Calculated properties

With r2SCAN+rVV10, we obtain for tetragonal CeAgAs2 (P4/nmm) (remark: the magnetic order is undecided) a total magnetic moment per atom of 0.18 μB per atom. Experimentally, CeAgAs2 (orthorhombic ordered variant of HfCuSi2 type, Pbcm) has a saturation moment per atom of 0.3 μB (single crystal, in a saturating field, 2 K, isothermal magnetisation). With r²SCAN, we obtain for trigonal SrMg2Bi2 (P-3m1) a total magnetic moment per atom of 0.00 μB per atom.